Simulation summary

Formula; Symmetry; Case; Method; Remark; Result; lab value
MgAl2O4 spinel; Fd-3m; +2.4% uniaxial strain along [111]; r²SCAN; without LO-TO splitting; highest phonon wavenumber at q = 0 (without LO–TO splitting) 757 1/cm; unstrained MgAl2O4 (cubic spinel, Fd-3m): highest zone-centre phonon = 782 cm⁻¹ (single crystal, Raman spectroscopy)
Hf3TiRh4Si4; Cc; -; HSE; -; computed energy gap 0.0 eV; -
CaZnO2; Pna21; -; r²SCAN; -; "first moment of the normalized calcium partial phonon density of states 232 1/cm; first moment of the normalized zinc partial phonon density of states 181 1/cm; first moment of the normalized oxygen partial phonon density of states 397 1/cm"; -
CrNi7; P-6m2; -; r²SCAN; -; "Re(ε) at 633 nm -13; imaginary part of the dielectric function at 633 nm 22"; -
NbSi4C5; P3m1; Fe substituting for Nb, 1 in 7; r²SCAN; -; "D(E) averaged from about 0.4 eV below to about 0.4 eV above E_F 0.125 states/eV per atom; net μ_spin per cell 0.006 Bohr magnetons; highest spin moment of any atom 2.728 Bohr magnetons"; -
AgTaO3 (silver tantalate); R-3c; (01-15) face; r²SCAN; -; VBM depth below vacuum 6.1 eV; -
TlErZnS3; R-3m; -; HSE; 4f levels left out; "computed smallest valence-to-conduction band separation at the same k-point 2.72 eV; computed E_g^SOC 1.88 eV"; -
RbCmCl4; P-1; -; r2SCAN+rVV10; -; "energy above the convex hull 22 meV atom⁻¹; cohesive energy 4.24 eV/atom; calculated density 4.54 g cm⁻³; total magnetic moment 0.00 μB per formula unit; formation energy per atom including spin-orbit coupling -2.523 eV/atom"; -
KLiHgF6; P312; -; r2SCAN+SOC; -; D(E) averaged from about 0.2 eV below to about 0.2 eV above E_F 1.133 states/eV per atom; -
IrO2 (iridium(IV) oxide); P42/mnm; W at infinite dilution; r²SCAN; "it replaces Ir; with a chemical potential of -0.65 eV for the replaced atom"; solution energy relative to the elemental solute -4.22 eV; -
Nb2W3Mo6; C2/m; -; r²SCAN; -; "V_zz(Nb) 3.02 ×10²¹ V/m²; asymmetry parameter of the electric field gradient at Nb 0.77; magnitude of e²qQ/h at the Nb site 23.4 MHz; highest nuclear quadrupole resonance frequency of niobium 3.70 MHz"; -
C22H24CuN4O4; P-1; (111) surface, ending in H over half a plane of H, half a plane of H and NH, from the bulk band edges; HSE; -; CBM depth below vacuum 1.6 eV; -